r²SCAN+U predicts that beta-CsCoO₂ has a mass per unit volume of 4.81 g/cc and an E_compound − E_competing phases of -32 meV/atom.
r²SCAN+rVV10 predicts that the (112) surface of ThPt2 [I4/mmm] has a surface energy σ of 1.7 J m⁻².
r2SCAN predicts that tetragonal VW₄GaB₂ [I4/mcm, No. 140] has a mass per unit volume of 14.62 g/cc, an E_compound − E_competing phases of 29 meV/atom, a crystal binding energy relative to isolated atoms of 6.81 eV atom⁻¹ and a total DOS at the Fermi energy of 0.42 per eV per atom.
PET-OMAD-S (machine-learned potential) gives CaTa2O6 [P-31m] (remark: without LO-TO splitting) an ω_max(Γ) of 731 cm^-1.
PBE predicts that LaMgOsSi2 [P4/nmm] has an E_f of -0.5 eV atom⁻¹.
r2SCAN gives trigonal LaMg₂Ge₂ [P3̄m1, No. 164] a DOS within ~0.2 eV of E_F of 0.539 states/eV per atom, a shear modulus (VRH average) of 29.01 GPa, a polycrystalline Young's modulus (Hill) of 74.51 GPa, an elastic stiffness coefficient c11 of 95.36 GPa, an elastic stiffness coefficient c12 of 40.33 GPa and an elastic stiffness coefficient c13 of 39.59 GPa.
r2SCAN predicts that monoclinic Na₃Cu₂O₄ [P2₁/c, No. 14] has a calculated energy gap of 0.2 eV.
WC gives rhombohedral RbO₃Br [R3m, No. 160] (under biaxial strain of -0.5% in the (0001) plane) a calculated energy gap of 3.6 eV.
In the lab, YCu (Pm-3m) shows a C11 of 113.4 GPa (300 K, experiment quoted from Morris et al. 2004), a C12 of 48.4 GPa (300 K, experiment quoted from Morris et al. 2004), a C44 of 31.9 GPa and a Poisson's ratio of 0.3 (from measured elastic constants). MACE-MPA-0 (machine-learned potential) predicts that B2 YCu has a shear modulus (VRH average) of 34.52 GPa, a polycrystalline Young's modulus (Hill) of 89.12 GPa, an elastic stiffness coefficient c11 of 108.3 GPa, an elastic stiffness coefficient c12 of 52.38 GPa, an elastic stiffness coefficient c44 of 39.76 GPa and an isotropic Poisson ratio (VRH) of 0.291.
r2SCAN gives the (001) facet of tetragonal ZrVAs [I4/mmm, No. 139] a r2SCAN E_act for surface dissociation of H₂ (gas-phase initial state) of 0.11 eV, a r2SCAN activation energy for dissociation of adsorbed H₂ of 0.47 eV, an E_TS for H₂ dissociation in r2SCAN of 0.11 eV, a r2SCAN E_ads(H₂, molecular) of -0.36 eV and an adsorption energy ΔE_ads of H₂ dissociated into neighboring fragments, calculated with r2SCAN of -0.42 eV.
AM05 gives trigonal InAlPAs [P3m1, No. 156] (under biaxial strain of +0.75% in the (0001) plane) a calculated energy gap of 1.2 eV.
r2SCAN predicts that rhombohedral CsRbO₆Br₂ [R3m, No. 160] (remark: doubtful) has an E_f of -0.7 eV atom⁻¹.
Experiment gives Ta2O5 (rhombic) a density of 8.2 g/cm³ and a cohesive energy of 7.1745 eV per atom (0 K). r2SCAN gives tetragonal Ta₂O₅ [I4₁/amd, No. 141] a mass per unit volume of 7.60 g/cc, an E_compound − E_competing phases of -109 meV/atom and a crystal binding energy relative to isolated atoms of 7.39 eV atom⁻¹.
PBEsol+DMFT at 600 K with a fixed double counting, paramagnetic predicts that hexagonal Ti₂Fe₃Al [P6₃/mmc, No. 194] (double counting: fixed, kelvin: 600) has a gap in the paramagnetic DMFT spectral function of 0.0 eV, a DMFT quasiparticle mass enhancement m*/m_b of 2.4, a DMFT Sommerfeld coefficient per mole of formula units of 99.9 mJ/(mol K²), a maximum persistent local magnetic moment along one axis in the paramagnetic state (DMFT) of 1.0 Bohr magnetons and a largest DMFT instantaneous local moment m_inst along the spin quantisation axis of 1.99 Bohr magnetons.
In experiments on ZrN (Fm-3m), the volume is 11.99 Å³/atom (diffraction). r2SCAN gives B1 ZrN an atomic volume of 12 A^3/atom.
PBE gives the (110) surface of MgPb4SnS6 [P2/m] (3.6 Å film) a calculated lowest direct bandgap of 0.843 eV.